Simulation summary

Q: What does hybrid DFT (HSE06) give for Sr3Mn2O5 (space group Immm)?
A: The theoretical energy gap is 0.00 eV.

Task: estimate the hybrid DFT (HSE06) result for SiO2 (space group C2) ([100] axis strained by +1.5%, remaining dimensions unchanged).
Answer: theoretical energy gap 7.46 eV
When unstrained SiO2 (hexagonal, P3121) is measured, the band gap is 8.9 eV (direct).

Q: What does hybrid DFT (HSE06) give for PbCdSn2Se4 (space group P2/m) ((001)-plane biaxial strain: +1.6%, cell clamped out of plane)?
A: The theoretical energy gap is 0.00 eV.

Task: estimate the AM05 result for MoCo (space group P4/mmm).
Answer: theoretical energy gap 0.00 eV

Q: What does r²SCAN+rVV10 give for Ba6Ge2NH (space group P2_1/c)?
A: The theoretical energy gap is 0.69 eV.

Task: estimate the DFT (r2SCAN) result for LaCrC2 (space group Amm2).
Answer: theoretical energy gap 0.00 eV

Q: What does hybrid DFT (HSE06) give for CsIn(CO3)2 (space group R-3)?
A: The theoretical energy gap is 5.29 eV.

Q: What does r²SCAN+U give for stoiberite (Cu5V2O10)?
A: The theoretical energy gap is 1.45 eV.
Experimentally, Cu5V2O10 (P21/c) has a band gap of 2.03 eV (film, spectroscopic ellipsometry).

Q: What does hybrid DFT (HSE06) give for TlCeTe2 (space group R-3m)?
A: The theoretical energy gap is 1.36 eV.

Task: estimate the DFT (r2SCAN) result for PdPt2Ga2 (space group R-3m).
Answer: theoretical energy gap 0.00 eV

Q: What does DFT (r2SCAN) give for LaPdSn3 (space group Cmmm)?
A: The theoretical energy gap is 0.00 eV.

Task: estimate the HSE12 result for NaZn2GaO4 (space group I-42m) (ε_biax = +2% in the (110) plane).
Answer: theoretical energy gap 3.79 eV

Q: What does hybrid DFT (HSE06) give for LaY4Bi5 (space group Immm)?
A: The theoretical energy gap is 0.00 eV.

Q: What does HSE06+D3 give for CdZnIn4Sn2As8 (space group P-42m)?
A: The theoretical energy gap is 0.61 eV.

Task: estimate the hybrid DFT (HSE06) result for Ag5PdF8 (space group I-4).
Answer: theoretical energy gap 1.06 eV

Task: estimate the PBEsol+D3(BJ) result for Mg2HgZn5Se8 (space group P3m1).
Answer: theoretical energy gap 0.68 eV

Q: What does DFT (r2SCAN) give for LaMo3N5 (space group P4/mmm)?
A: The theoretical energy gap is 0.00 eV.

Task: estimate the hybrid DFT (HSE06) result for C4H14CdCl4N2 (space group P21/c).
Answer: theoretical energy gap 4.89 eV

Q: What does vdW-DF-cx give for Sb4Te5 (space group P-3m1)?
A: The theoretical energy gap is 0.00 eV.

Task: estimate the DFT (r2SCAN) result for Y4Cu3Sb8 (space group I-42m).
Answer: theoretical energy gap 0.00 eV

Q: What does hybrid DFT (HSE06) give for ZnSnF6 (space group R-3)?
A: The theoretical energy gap is 6.13 eV.

Task: estimate the hybrid DFT (HSE06) result for RhAlCu2 (space group Pmm2) (ε_biax = -3% in the (001) plane).
Answer: theoretical energy gap 0.00 eV

Q: What does hybrid DFT (HSE06) give for Y3Mg2CrS8 (space group R-3m)?
A: The theoretical energy gap is 2.30 eV.

Q: What does HSE03 give for C5H5NO3S (space group P21/c) (at 3 GPa)?
A: The theoretical energy gap is 4.00 eV.